Simulation summary

formula	space group	system	method	mean atomic volume [A^3/atom]	measured
tetragonal CaMnCoC2	I-4m2	-	r²SCAN	12.0	-
monoclinic Ca2GaBiP	P21/m	-	r²SCAN+rVV10	27.4	-
triclinic C11H11NO4	P-1	-	r²SCAN+rVV10	8.4	-
tetragonal Ba6Sr16Ca7	I4/mmm	-	r²SCAN	58.5	-
orthorhombic Y6MgRh2	Immm	-	r²SCAN	26.5	-
trigonal CsHo(SeO4)2	P-3	-	r²SCAN	19.1	-
monoclinic LaCo2As3	C2/c	-	r²SCAN+rVV10	17.3	-
tetragonal Y2CoZnC	P4/mmm	-	SCAN+rVV10	17.7	-
Ta7Cu6	R-3m	+0.5% biaxial strain in the (0001) plane	r²SCAN	15.0	-
rhombohedral In2Ga2AsSb3	R-3m	-2.25% strain applied along the [0001] axis	r²SCAN+SOC	24.6	-
trigonal ordered MgSe0.5Te0.5	P3m1	-1.5% equibiaxial strain in (0001)	BLYP+D3(BJ)	28.3	-
CaMgNi4	F-43m	-	r²SCAN	14.0	-
rhombohedral AuVS2	R-3m	-	LDA	15.8	AuVS2 (P63/mmc): volume 16.49 Å³/atom (diffraction)
orthorhombic NbAu5	Cmmm	-	r²SCAN+rVV10	17.4	-
trigonal ZnBeS2	P3m1	-	r²SCAN	17.0	-
trigonal ZrSi4C5	P3m1	-	PET-MAD-S 1.6 (machine-learned potential)	11.5	-